Compound & Space group & Case & Theory & Remark & Result & experimental value \\
\hline
HoCo12B6 & R-3m & - & DFT-r2SCAN & - & elastic constant C$_{11}$ 365 GPa; elastic constant C$_{12}$ 162 GPa; elastic constant C$_{13}$ 128 GPa; elastic constant C$_{33}$ 394 GPa; elastic constant C$_{44}$ 131 GPa; elastic constant C$_{14}$ -23.5 GPa & - \\
SnO$_2$Se$_2$Cl$_8$ & No. 15 & - & r²SCAN+rVV10 & - & specific heat at constant volume at 298 K 0.485 J/g·K & - \\
intermetallic CaCu$_9$Zn$_2$ & No. 141 & - & DFT-r2SCAN & - & mean atomic volume 14 A^3/atom & - \\
intermetallic IrCu$_2$Zn & No. 119 & - & DFT-r2SCAN & - & bare plasma frequency ω$_{pl}$ 5.49 eV; v$_F$,rms 5.64 ×10⁵ m/s; ρλ 9.68 ×10⁻¹⁶ Ω m²; minimum plasma frequency 5.40 eV; maximum plasma frequency 5.66 eV; resistivity–mean free path product along the best axis 9.06 ×10⁻¹⁶ Ω m² & - \\
zinc beryllium oxide (Zn$_2$BeO$_3$) & No. 44 & fluorine at the oxygen position (FO), 2b lattice site, (x, y, z) = (0, 0.5, 0.3), growth limit where this defect forms most easily & r²SCAN with HSE06 band edges & - & ΔE$_f$(q = +1) with the Fermi energy at the VBM -2.34 eV; ΔE$_f$(q = 0) with the Fermi energy at the VBM 1.17 eV & - \\
iseite (Mn$_2$Mo$_3$O$_8$) & - & - & r²SCAN0 & - & lattice parameter a 5.742 Å; cell length c 10.286 Å & a = 5.8, c = 10.242 Å (single crystal, single-crystal X-ray diffraction) \\
Ti3CSb & Cmcm & - & DFT-r2SCAN & - & formation enthalpy -0.8 eV/atom & - \\
Ag$_8$Mg$_{16}$Ga$_7$AlTe$_{32}$ & No. 121 & (110)-oriented surface & DFT-r2SCAN & - & surface energy per unit area 0.3 J m⁻² & - \\
LuHOSe & No. 11 & - & DFT-r2SCAN & - & mean atomic volume 16 A^3/atom & - \\
MnAlSi & I4mm & - & DFT (LDA) & - & formation enthalpy -0.4 eV/atom & - \\
vanadium nickel silicide (VNiSi) & No. 189 & (20$\bar{2}$1)-oriented surface & DFT-r2SCAN & - & surface energy per unit area 2.5 J m⁻² & - \\
monoclinic La$_2$ZnMnO$_6$ & - & - & r²SCAN+U & - & vibrational Helmholtz energy A$_{vib}$ at 50 K 58 meV per atom; vibrational Helmholtz energy A$_{vib}$ at 100 K 57 meV per atom; vibrational Helmholtz energy A$_{vib}$ at 200 K 46 meV per atom; vibrational Helmholtz energy A$_{vib}$ at 298 K 28 meV per atom; vibrational Helmholtz energy A$_{vib}$ at 600 K -66 meV per atom; vibrational Helmholtz energy A$_{vib}$ at 1000 K -247 meV per atom & - \\
CSi$_4$ & No. 141 & - & PET-OMAD-S (machine-learned potential) & - & mean atomic volume 16 A^3/atom & - \\
intermetallic MnCoPt$_2$Ni$_2$ & No. 3 & - & DFT-PBEsol & - & density of states within about 0.4 eV of the Fermi energy 1.435 states/eV per atom; maximum local spin moment 3.117 μB & - \\
strontium palladium germanide (SrPd$_3$Ge$_2$) & No. 74 & - & DFT-r2SCAN & - & B$_0$ 106 GPa & - \\
bulk 2H-tungsten diselenide & - & iron interstitial migration, q = +1, unpaired electrons: 3 & DFT-HSE06 & - & migration energy in the (0 0 1) plane 0.45 eV & - \\
strontium hafnate & No. 62 & - & rVV10 & - & formation enthalpy -3.6 eV/atom & formation enthalpy = -1784 kJ/mol (298 K, Kubaschewski's thermochemical tables) \\
gold indium telluride (AuIn$_2$Te) & No. 166 & - & r²SCAN+rVV10 & - & DOS at the Fermi level 0.37 per eV per atom & - \\
yttrium rhodium silicide (Y$_2$Rh$_3$Si) & No. 166 & - & DFT-r2SCAN & - & DOS at the Fermi level 0.49 per eV per atom & - \\
cobalt gallium germanide (Co$_5$Ga$_4$Ge) & No. 123 & - & DFT-r2SCAN & - & volume-specific absorption cross-section σ$_{abs}$/V of a small sphere in H₂O (400–700 nm) 18 μm²/μm³; volume-specific absorption cross-section σ$_{abs}$/V of a small sphere in H₂O (700–1350 nm) 7.0 μm²/μm³ & - \\
zirconium vanadium selenide (ZrV$_2$Se$_4$) & No. 8 & - & DFT-r2SCAN & - & specific heat at constant volume at 298 K 0.323 J/g·K & - \\
dinickel silicide (001) (Pnma) on an iron trigallide (101) (P4$_2$/mnm) substrate & - & - & r²SCAN+rVV10 & this method failed a lab check: work of separation & interfacial work of separation 3.46 J m⁻² & - \\
LiSi & I41/a & holes & r²SCAN + SOC & The undoped crystal's own electrons and holes change the coefficient by 10 μV/K or more up to 10¹⁹ per cm³ at 300 K, up to 10²⁰ at 600 K and up to 10²⁰ at 900 K, and the second set's often at heavier doping and lower temperature too. Those values, of which some even have their sign reversed, hang on the gap, and on giving electrons and holes the same relaxation time. r2SCAN usually makes a gap too narrow. HSE06 gives these bands a gap of 0.23 eV & thermopower at 600 K for a doping level of 1e+18 cm⁻³ -33 μV/K; thermopower at 600 K for a doping level of 1e+19 cm⁻³ 10 μV/K; thermopower at 600 K for a doping level of 1e+20 cm⁻³ 160 μV/K; thermopower at 600 K for a doping level of 1e+21 cm⁻³ 74 μV/K & - \\
YNiIn & P-62m & - & r²SCAN+rVV10 & - & bandwidth of hyperbolic dispersion 0.00 eV; C* value in CIELAB colour space 5; lightness L* 77.9; a* (CIE 1976 L*a*b*) -4; b* color value (+ yellow, − blue) 3; lowest plasma energy E$_p$ over electric-field directions 3.06 eV & - \\
cadmium zinc sulfide (Cd$_2$ZnS$_3$) & No. 44 & - & DFT-PBEsol & without LO-TO splitting & highest phonon wavenumber at q = 0 (without LO–TO splitting) 316 cm-1 & - \\
beryllium zinc sulfide (BeZn$_3$S$_4$) & No. 121 & - & DFT-r2SCAN & - & lowest zone-center optical phonon frequency (negative if imaginary) 104.7 cm-1; average κ$_L$ at 300 K 18.55 W/(m K); lattice thermal conductivity κ$_⊥$ (normal to c) at 300 K 18.57 W/(m K); c-axis phonon thermal conductivity κ$_{ph}$ at T = 300 K 18.53 W/(m K); average lattice thermal conductivity of the isotopically pure crystal at 300 K 19.82 W/(m K) & - \\
GaB$_4$As$_3$PSb & No. 1 & - & DFT-HSE06 & - & calculated minimum direct energy gap 2.380 eV & - \\
Rb4OBr2 & I4/mmm & - & r²SCAN+rVV10 & - & electron mass m* in the basal (ab) plane 0.40 mₑ; electron effective mass along c 0.45 mₑ & - \\
Y2NiGe2 & C2/m & - & DFT-r2SCAN & - & magnetic transition temperature (MFA) 245 K; Curie-Weiss temperature θ$_{CW}$ 243 K & - \\
amorphous La50Ni44P6 & - & - & DFT-r2SCAN & a learned potential made the glass & electrical resistivity at 300 K from the Kubo-Greenwood formula 214 micro-ohm cm & - \\
Heusler TiRu$_2$Al & No. 225 & - & HISS & - & mean atomic volume 14 A^3/atom & - \\
intermetallic ScMgAl$_2$ & No. 123 & - & DFT-r2SCAN & - & magnetic moment per atom 0.0 Bohr magnetons per atom & - \\